First-principles data

BiNi2O4 [Fd-3m]
functional: r2SCAN+U
DOS(EF) (with SOC): 0.22 per eV per atom

monoclinic Cu6Sn5(110) deposited on cubic TiC(100)
functional: r2SCAN+rVV10
interfacial work of separation: 1.95 J/m²
shortest nearest-neighbor distance across the interface: 1.92 angstrom
ΔΦ (film relative to the substrate): -0.153 eV

Sc4NiAl3 [P4/mmm]
functional: DFT-r2SCAN
formation energy: -0.47 eV atom⁻¹

Ge2TeSe [Pm]
functional: r2SCAN+rVV10
R at λ = 450 nm: 61 %
R at λ = 550 nm: 64 %
R at λ = 633 nm: 63 %
R at λ = 650 nm: 63 %

RbAgFe2Cl8 [C2/m]
functional: r2SCAN+U+rVV10 shifted to the HSE06 gap
computed onset energy in excess of the band gap Eg: 0.00 eV
energy at which direct absorption first reaches 10 per micrometre: 2.80 eV
589 nm absorption coefficient due to k-conserving transitions: 0.00 per μm
limiting efficiency of a 0.5-micrometre-thick solar cell based on the direct absorption spectrum: 8.4 %

tetragonal AgInSe2(110)/tetragonal AgGaTe2(110)
functional: r2SCAN+rVV10 with dielectric-dependent hybrid r2SCAN band edges
remark: not checked against measurements
band offset VBM(film) − VBM(substrate): -0.58 eV
band offset CBM(film) − CBM(substrate): -0.69 eV

Sc5Pd2Pt [I4/mcm]
functional: DFT-r2SCAN
volume: 20.0 Å³/atom

YF3 [P63/m], yttrium-site titanium
functional: r2SCAN with HSE06 band edges
remark: further charges may be stable
transition level ε(+1/0) measured from the VBM: 4.83 eV
transition level ε(+1/0) measured down from the CBM: 5.61 eV
transition level ε(0/−1) measured from the VBM: 7.09 eV
transition level ε(0/−1) measured down from the CBM: 3.34 eV

Zr2Au4Zn3 [C2/m]
functional: DFT-r2SCAN
Zr-site Vzz: 4.09 ×10²¹ V/m²
η of the EFG at Zr: 0.73
modulus of the zirconium nuclear quadrupole coupling e²Qq/h: 17.4 MHz
highest Zr NQR frequency: 4.81 MHz

La2Cu2O2SeS [P4mm]
functional: DFT-r2SCAN
⟨ħω_LO⟩: 38 meV

BaGaSnH [P3m1], vacancy on the gallium sublattice, in equilibrium with the phases into which the crystal would decompose
functional: r2SCAN with HSE06 band edges
remark: further charges may be stable
formation energy with the Fermi level at midgap: 2.01 eV

YFeIrGe2 [I-4m2]
functional: DFT-r2SCAN
mean net atomic charge of Y from Bader analysis: 1.73 e
mean net atomic charge of Fe from Bader analysis: 0.29 e
mean net atomic charge of Ir from Bader analysis: -1.21 e
mean net atomic charge of Ge from Bader analysis: -0.41 e

C6H10O5 [C2]
functional: r2SCAN+rVV10
volume: 7.9 Å³/atom
expt.: volume 8.28 Å³/atom (120 K, diffraction)

spinel MgFe2O4
functional: r2SCAN+U
magnetic moment per atom: 0.00 Bohr magnetons per atom
expt.: saturation moment per atom 0.157 μB (spinel)

C11H12ClN [P21]
functional: r2SCAN+rVV10
3p-projected electron count per Cl site in the occupied bands: 5.7
mean energy of the filled chlorine 3p states measured from the valence band edge: -1.58 eV

MoZnInF6 [P312]
functional: DFT-HSE06
volume: 17.7 Å³/atom

BaNi9P5 [P63/mmc]
functional: DFT-r2SCAN
unscreened free-carrier plasma energy ħω_p: 2.35 eV
αs (opaque sample): 48 %
daylight transmittance of a 10 nm film: 27 %
mean interband ε″ (800–2500 nm): 26

V2Pt3Pd [Pmm2]
functional: DFT-HSE06
computed band gap: 0.00 eV

MgZn2-type ScRe2
functional: PBEsol + spin-orbit coupling
ħω_p,a: 3.8 eV
plasma frequency ωp along c: 3.7 eV

ScTaO4 [C2/c], n-type carriers
functional: r2SCAN + spin-orbit coupling
thermopower at 900 K for a doping level of 1e+18 cm⁻³: -783 μV K⁻¹
thermopower at 900 K for a doping level of 1e+19 cm⁻³: -585 μV K⁻¹
thermopower at 900 K for a doping level of 1e+20 cm⁻³: -388 μV K⁻¹
thermopower at 900 K for a doping level of 1e+21 cm⁻³: -200 μV K⁻¹

CdZnSb3As [P41]
functional: r2SCANh
volume: 31.1 Å³/atom

Al4TeSeS2 [P1]
functional: HSE06+D3
volume: 25.6 Å³/atom

Sr4Sn4O11 [P1]
functional: DFT-r2SCAN
C11: 173 GPa
C12: 56.2 GPa
C13: 65.1 GPa
C22: 189 GPa
C23: 69.3 GPa
C33: 197 GPa

K2H2Te [C2/c]
functional: DFT-r2SCAN
frequency of the lowest Γ-point optical mode (negative values denote imaginary frequencies): -30.50 cm-1

CuAl2 [Immm]
functional: DFT-r2SCAN
second-highest principal plasma energy divided by the highest: 0.93
solar absorption efficiency of a flat surface: 17 %
luminous transmittance in daylight (10 nm film): 21 %
−Re(ε)/Im(ε) at a wavelength of 633 nm: 1.51
spectral reflectance at 633 nm: 80 %
reflectance contrast between polarisations at 633 nm: 9 points

B2TeO5 [C2/c]
functional: r2SCAN+rVV10
valence band DOS mass: 9.4 m_e
valence band effective density of states Nv at 300 K: 7.3e+20 cm^-3
energy separation between the two highest valence bands: 0.00 eV

SrAu3Sn [I4mm]
functional: DFT-r2SCAN
DOS(EF) (with SOC): 0.41 per eV per atom

Mn5Pd6Al [Immm]
functional: DFT-r2SCAN
magnetic moment per atom: 0.00 Bohr magnetons per atom

R-Nb2O5 [C2/m], interstitial O
functional: r2SCAN with HSE06 band edges
remark: further charges may be stable
transition level ε(0/−2) measured from the VBM: 1.84 eV
transition level ε(0/−2) measured down from the CBM: 1.88 eV

rhombohedral Sb2TeSe2(0001) deposited on orthorhombic Ba2ZnSb2(010)
functional: r2SCAN+rVV10
interfacial work of separation: 0.504 J/m²
shortest nearest-neighbor distance across the interface: 3.52 angstrom
interface dipole barrier: 1.12 eV

RbK2LuBr6 [R3]
functional: DFT-PBEsol
frequency of the lowest Γ-point optical mode (negative values denote imaginary frequencies): 36.57 cm-1
orientationally averaged electronic relative permittivity εr,∞: 2.762
n∞ (orientational average): 1.662
double refraction (ne − no): -0.002

non-crystalline Ta17.8Ba6.2Ge4.9Si3.6O67.6
functional: DFT-r2SCAN
remark: a learned potential made the glass
DC dielectric constant: 13.330